DFT results

Within r²SCAN, VRu2Zn in Fm-3m is found to have an E<sub>hull</sub> of 20 meV/atom, an E<sub>coh</sub> per atom of 4.97 eV/atom, a density of states at the Fermi level of 0.84 per eV per atom, a Sommerfeld constant without mass enhancement of 7.88 mJ/(mol K²) and a mass density of 9.98 g/cc.
tetragonal In<sub>10</sub>NiLa<sub>2</sub> in I4/mmm, tetragonal was studied in r²SCAN, where its E<sub>hull</sub> equals 70 meV/atom, its E<sub>coh</sub> per atom equals 3.16 eV/atom, its density of states at the Fermi level equals 0.26 per eV per atom, its Sommerfeld constant without mass enhancement equals 7.9 mJ/(mol K²) and its mass density equals 7.30 g/cc.
VFeNi2 in P4/mmm was studied in PBEsol+DMFT, where its electronic specific-heat coefficient γ equals 20.036 mJ/(mol K²).
Within PBEsol+DMFT, tetragonal ordered FeS<sub>0.25</sub>Te<sub>0.75</sub> in P4mm, tetragonal (+4.5% equibiaxial strain in (001), other strain components zero) is found to have an electronic specific-heat coefficient γ of 15.576 mJ/(mol K²).
rock salt GaN in Fm-3m, cubic was studied in r²SCAN, where its mean linear expansion coefficient α at 300 K equals 11.66 ×10⁻⁶ K⁻¹, its average Grüneisen parameter at 300 K equals 2.458, its molar heat capacity at constant pressure and 300 K equals 40.48 J/(mol K) and its S(298.15 K) equals 38.36 J/(mol K). Experiment gives GaN (P63mc) a heat capacity of 35.2 J/(mol K) and a standard entropy of 36.5 J/(mol K) (powder, 298 K, heat-capacity calorimetry). Experiment gives GaN (hexagonal, P63mc) a linear thermal expansion coefficient of 5.59 10⁻⁶/K (used for in-plane mismatch).
Within r2SCAN+rVV10, amorphous Hf53Ti19Ta18Zr10 oxide (remark: a learned potential made the glass) is found to have a lattice vibrational entropy at 300 K of 2.36 k_B per atom and a zero point energy E<sub>ZP</sub> of 70.2 meV/atom.
Within PBEsol+DMFT, TaMoFe4 in P-3m1 (+2.4% biaxial strain in the (0001) plane) is found to have an electronic specific-heat coefficient γ of 32.070 mJ/(mol K²).
tetragonal CuPd<sub>6</sub>Mo in P4/mmm, tetragonal was studied in r²SCAN, where its E<sub>hull</sub> equals 15 meV/atom, its E<sub>coh</sub> per atom equals 4.35 eV/atom, its density of states at the Fermi level equals 0.64 per eV per atom, its Sommerfeld constant without mass enhancement equals 12.08 mJ/(mol K²) and its mass density equals 11.41 g/cc.
a rhombohedral Al<sub>5</sub>Co<sub>2</sub>(11-20) slab in R-3m, rhombohedral (thickness t = 6.9 Å) was studied in PBEsol+DMFT, where its electronic specific-heat coefficient γ equals 50.624 mJ/(mol K²).
Within r2SCAN+U, quasi-harmonic to first order, at constant pressure, with the electrons' part, if any, monoclinic VMg<sub>3</sub>O<sub>4</sub> in P2/c, monoclinic is found to have a r2SCAN+U isobaric heat capacity at 300 K of 152.8 J/(mol K).
orthorhombic Al<sub>3</sub>O<sub>3</sub>N in Pnma, orthorhombic was studied in r²SCAN, where its vib. entropy (50 K) equals 0.7 J/(mol K), its vib. entropy (100 K) equals 6.3 J/(mol K), its vib. entropy (200 K) equals 36.4 J/(mol K), its vib. entropy (298 K) equals 72.8 J/(mol K), its vib. entropy (600 K) equals 167.3 J/(mol K) and its vib. entropy (1000 K) equals 249.2 J/(mol K).
Within r2SCAN+rVV10, monoclinic PuNp<sub>2</sub>K<sub>2</sub>S<sub>6</sub> in C2/m, monoclinic is found to have an E<sub>hull</sub> of 32 meV/atom, an E<sub>coh</sub> per atom of 5.00 eV/atom, a density of states at the Fermi level of 0.24 per eV per atom, a Sommerfeld constant without mass enhancement of 6.2 mJ/(mol K²), a mass density of 5.19 g/cc and a ΔE<sub>f</sub> with SOC of -1.892 eV/atom.
monoclinic TiCr<sub>2</sub>O<sub>5</sub> in C2/c, monoclinic was studied in a learned potential, harmonic, at constant volume, without any electrons' part, on a structure that the potential relaxed and DFT didn't, where its harmonic vibrational heat capacity at T = 298 K using a machine-learning force field (MLFF) equals 142.4 J/(mol K).
Within PBEsol+DMFT, rhombohedral CoMo<sub>2</sub>W in R-3m, rhombohedral is found to have an electronic specific-heat coefficient γ of 22.912 mJ/(mol K²).
BaSr3Cu2Co2O12 in Cmm2 was studied in r2SCAN+U, where its E<sub>hull</sub> equals 130 meV/atom, its density of states at the Fermi level equals 0.47 per eV per atom, its Sommerfeld constant without mass enhancement equals 22.2 mJ/(mol K²) and its mass density equals 6.01 g/cc.
Within r2SCAN+rVV10, harmonic, at constant volume, Te2SeO7 in Pmn21 is found to have a r2SCAN harmonic phonon heat capacity at 298 K of 187 J/(mol K).
monoclinic Ga<sub>2</sub>Y<sub>4</sub>Si<sub>5</sub> in P2/m, monoclinic was studied in r²SCAN, where its E<sub>hull</sub> equals 39 meV/atom, its E<sub>coh</sub> per atom equals 4.84 eV/atom, its density of states at the Fermi level equals 0.25 per eV per atom, its Sommerfeld constant without mass enhancement equals 6.5 mJ/(mol K²) and its mass density equals 4.76 g/cc.
cubic AlFeRuCr in F-43m, cubic was studied in PBEsol+DMFT, where its electronic specific-heat coefficient γ equals 21.016 mJ/(mol K²).
ZrTaC2 in R-3m was studied in r2SCAN, quasi-harmonic to first order, at constant pressure, with the electrons' part, if any, where its r2SCAN-calculated heat capacity Cp at 300 K equals 76.4 J/(mol K).
Within r2SCAN+rVV10, CoN2F2 in P-3m1 is found to have a heat capacity at constant volume (50 K) of 30.5 J/(mol K), a heat capacity at constant volume (100 K) of 61.5 J/(mol K), a heat capacity at constant volume (200 K) of 93.0 J/(mol K), a heat capacity at constant volume (298 K) of 104.5 J/(mol K), a heat capacity at constant volume (600 K) of 114.0 J/(mol K) and a heat capacity at constant volume (1000 K) of 118.5 J/(mol K).
CuHg2BS4 in I-4 was studied in PET-OMAD-S (machine-learned potential), where its frequency of the lowest Γ-point optical mode (negative values denote imaginary frequencies) equals 38.62 cm⁻¹, its mean linear expansion coefficient α at 300 K equals 7.419 ×10⁻⁶ K⁻¹, its average Grüneisen parameter at 300 K equals 0.922, its molar heat capacity at constant pressure and 300 K equals 174.32 J/(mol K) and its S(298.15 K) equals 257.68 J/(mol K).
tetragonal In<sub>2</sub>CoSc<sub>3</sub> in P4/mmm, tetragonal (+1.2% (110) biaxial strain) was studied in PBEsol+DMFT, where its electronic specific-heat coefficient γ equals 16.104 mJ/(mol K²).
hexagonal RhNi<sub>4</sub>Ti in P6/mmm, hexagonal was studied in r²SCAN, where its E<sub>hull</sub> equals 84 meV/atom, its E<sub>coh</sub> per atom equals 5.08 eV/atom, its density of states at the Fermi level equals 0.88 per eV per atom, its Sommerfeld constant without mass enhancement equals 12.54 mJ/(mol K²) and its mass density equals 9.05 g/cc.
Within r2SCAN+rVV10, monoclinic CuPt<sub>2</sub>Ba<sub>6</sub>Br<sub>3</sub> in C2/m, monoclinic is found to have an E<sub>hull</sub> of 35 meV/atom, an E<sub>coh</sub> per atom of 4.11 eV/atom, a density of states at the Fermi level of 0.70 per eV per atom, a Sommerfeld constant without mass enhancement of 19.9 mJ/(mol K²), a mass density of 5.87 g/cc and a ΔE<sub>f</sub> with SOC of -1.241 eV/atom.